HSE06 run on orthorhombic C₅H₆OS (space group No. 19) finished: computed bandgap energy = 4.51 eV
HSE06 run on triclinic C₁₂H₂₀MgN₂ (space group No. 2) finished: computed minimum direct band gap = 2.62 eV, computed electronic band gap Eg with SOC included = 2.59 eV
r2SCAN+rVV10 run on rhombohedral Bi₂GeTe₄ (space group No. 166) finished: Bader partial charge averaged over Bi sites = 0.75 e, Bader partial charge averaged over Ge sites = 0.48 e, Bader partial charge averaged over Te sites = -0.49 e
r2SCAN+rVV10 shifted to the HSE06 gap run on monoclinic Cs₃LaBi₂Se₆ (space group No. 12) finished: refractive index along c* at a wavelength of 589 nm = 2.79, refractive index nb at 589 nm = 3.08, refractive index n along [100] at λ = 589 nm = 3.09
r2SCAN+rVV10 with HSE06 band edges run on MgS(100) (Fm3̄m) on a BiGaO₃(001) (Pcca) substrate finished: VBO (MgS relative to BiGaO₃) = 1.15 eV, CBO (MgS relative to BiGaO₃) = 2.04 eV
r2SCAN run on orthorhombic LaS₂ (space group No. 62), T = 300 K finished: phononic part of the thermal conductivity = 2.8 W/m·K, lattice contribution to thermal conductivity in the isotopically pure limit = 2.9 W/m·K, κL at 100 nm grain size = 2.1 W/m·K, phonon thermal diffusivity Dph = 1.7 mm²/s, CV per unit volume = 1.64 MJ/(m³ K), heat-capacity-weighted anharmonic phonon linewidth as a percentage of frequency = 1.7
r2SCAN run on orthorhombic BaGeSi (space group No. 47) finished: ρλ figure of merit along the worst transport axis = 42.5 ×10⁻¹⁶ Ω m²
r2SCAN+U run on tetragonal RbSr₂Cr₂F₁₁ (space group No. 139) finished: formation energy = -3.52 eV per atom
r2SCAN run on tetragonal YTiN (space group No. 129) finished: magnetization M = 0.00 Bohr magnetons per atom
HSE06 run on trigonal Cu₂VAlO₄ (space group No. 164) finished: max. atomic spin moment ms = 1.823 μ_B
r2SCAN shifted to the HSE06 gap+SOC run on triclinic Na₆U₂Mo₄O₂₁ (space group No. 2) finished: refractive index at 589 nm in a direction 40° from the b axis = 1.95, real part of the refractive index at 589 nm with the electric field 30° off the a axis = 1.97, n(589 nm) at 45° from c = 2.02
r2SCAN run on Rh(SO4)F (space group P-1) finished: Pugh's ratio B/G = 1.65, longitudinal wave velocity = 5.26 km s⁻¹, speed of sound (transverse waves) = 3.04 km s⁻¹, average sound velocity = 3.38 km s⁻¹, Debye temperature θD = 443 K, κ_min = 1.2 W/m·K
r2SCAN run on orthorhombic Zr₃PdPt₂Ga₂Al (space group No. 38) finished: per-atom electron population of the occupied Ga(4s) states = 1.2, centroid of the occupied Ga 4s PDOS (EF = 0) = -7.15 eV, per-atom electron population of the occupied Ga(4p) states = 2.4, centroid of the occupied Ga 4p PDOS (EF = 0) = -3.19 eV, per-atom electron population of the occupied Al(3p) states = 2.3, centroid of the occupied Al 3p PDOS (EF = 0) = -3.26 eV
r2SCAN run on tetragonal CaNi₄Ge₂ (space group No. 136) finished: D(EF) = 0.61 per eV per atom
r2SCAN run on Nb2Co3Ge (space group P63/mmc) (remark: metallic, and in good metals electrons carry most of the heat) finished: Pugh's ratio B/G = 2.07, longitudinal wave velocity = 6.06 km s⁻¹, speed of sound (transverse waves) = 3.29 km s⁻¹, average sound velocity = 3.67 km s⁻¹, Debye temperature θD = 457 K, κ_min = 1.2 W/m·K
optB88-vdW run on rutile GeO₂ (space group No. 136), point defect Te_Ge, 25% Te doping finished: computed largest gap near EF = 0.314 eV, computed HOMO-LUMO gap = 0.314 eV; vs experiment: undoped GeO2 (rutile, P42/mnm): band gap 4.68 eV (10 K, optical absorption)
PET-OMat-S (machine-learned potential) run on monoclinic Nb₃V₃Fe₂ (space group No. 12) finished: formation energy = 0.02 eV per atom
r2SCAN with HSE06 band edges run on 6H-ZnS (space group P63mc), P on S's site, site 2b at 1/3 2/3 0.29, in the growth that favours it most finished: formation energy with the Fermi level at midgap = 0.60 eV
r2SCAN and r2SCAN+rVV10 run on alpha-V₂O₅ finished: wavenumber of the highest-lying longitudinal polar phonon = 1104 cm^-1
HSE12 run on orthorhombic MoC (space group No. 63), at 8 GPa finished: density of electronic states g(E) within roughly 0.2 eV on either side of the Fermi level = 0.337 states/eV per atom, average electron speed at the Fermi level = 8.017 10⁵ m/s
HSE06 run on triclinic Ba₂Cu₂VF₁₂ (space group No. 2) finished: computed minimum direct band gap = 3.24 eV
HSE06 run on rhombohedral Eu₂GdOsO₆ (space group No. 148) finished: computed minimum direct band gap = 0.37 eV
r2SCAN run on BaAuIn2Sn (space group Imm2) finished: density of states at the Fermi level with spin-orbit coupling = 0.40 per eV per atom
r2SCAN and PBEsol+U run on monoclinic ZrV₂Se₄ (space group No. 8) (remark: signs depend on the cell's orientation) finished: piezoelectric coefficient d11 = 0.1 pC/N, piezoelectric coefficient d12 = -1.4 pC/N, piezoelectric coefficient d13 = 0.8 pC/N, piezoelectric coefficient d15 = -3.7 pC/N, piezoelectric coefficient d24 = -0.9 pC/N, piezoelectric coefficient d26 = 2.5 pC/N
r2SCAN run on monoclinic Cd₂Zn₄S₃Se₃ (space group No. 6), point defect Sb_Se (site 2 of 3), 1 out of 6 (remark: doubtful) finished: net spin magnetisation per cell = 0.333 μ_B, max. atomic spin moment ms = 0.089 μ_B
r2SCAN+SOC run on trigonal CdSb₂O₆ (space group No. 162), p-type transport finished: thermopower at 300 K for a doping level of 1e+18 cm⁻³ = 794 μV/K, thermopower at 300 K for a doping level of 1e+19 cm⁻³ = 596 μV/K, thermopower at 300 K for a doping level of 1e+20 cm⁻³ = 398 μV/K, thermopower at 300 K for a doping level of 1e+21 cm⁻³ = 202 μV/K
r2SCAN run on Ca10(AsO4)6Se (space group P-3), at 300 K finished: phononic part of the thermal conductivity = 1.4 W/m·K, lattice contribution to thermal conductivity in the isotopically pure limit = 1.4 W/m·K, κL at 100 nm grain size = 1.3 W/m·K, phonon thermal diffusivity Dph = 0.60 mm²/s, CV per unit volume = 2.25 MJ/(m³ K), heat-capacity-weighted anharmonic phonon linewidth as a percentage of frequency = 3.8
r2SCAN run on orthorhombic Sr₂BN₂F (space group No. 62) finished: ∂Eg/∂p = 52.9 meV/GPa, computed derivative of the band gap with respect to ln V = -3.84 eV, computed direct-gap volume deformation potential aV = -3.84 eV, bulk modulus (K) = 72.6 GPa
r2SCAN+U+rVV10 run on orthorhombic Cs₂VI₅ (space group No. 42) finished: shortest V–I bond length = 2.58 Å, shortest Cs–I bond length = 3.90 Å
r2SCAN run on tetragonal Ta₂MnPd₉ (space group No. 139), +2.4% uniaxial deformation along [100] (remark: not the ground state) finished: cell volume per atom = 15.2 Å³ per atom
PBEsol run on tetragonal ordered TiTa₂.₅Nb₀.₅ (space group No. 139) finished: density of electronic states g(E) within roughly 0.2 eV on either side of the Fermi level = 1.606 states/eV per atom, Voigt–Reuss–Hill shear modulus = 55.51 GPa, Hill Young's modulus EH = 151.0 GPa, C11 = 243.6 GPa, C12 = 143.2 GPa, C13 = 150.6 GPa
r2SCAN run on tetragonal CaCu₆Ga₂ (space group No. 123) finished: ⟨V_Bader⟩(Ca) = 13.8 Å³, ⟨V_Bader⟩(Cu) = 13.5 Å³, ⟨V_Bader⟩(Ga) = 19.1 Å³